Simulation summary

## silver selenide [P4/nmm]
hybrid DFT (HSE06) results
theoretical energy gap: 1.7 eV
expt.: Ag2Se (P212121): band gap 0.2 eV (polycrystal)